composition	volume of the unit cell (measured) [Å³]
CuH8C4N2O2F2 (P21/c, Z = 2, 150 K, diffraction)	368
Sr2MnSi2O7 (P-421m, 24 atoms per cell, 295 K, powder XRD)	341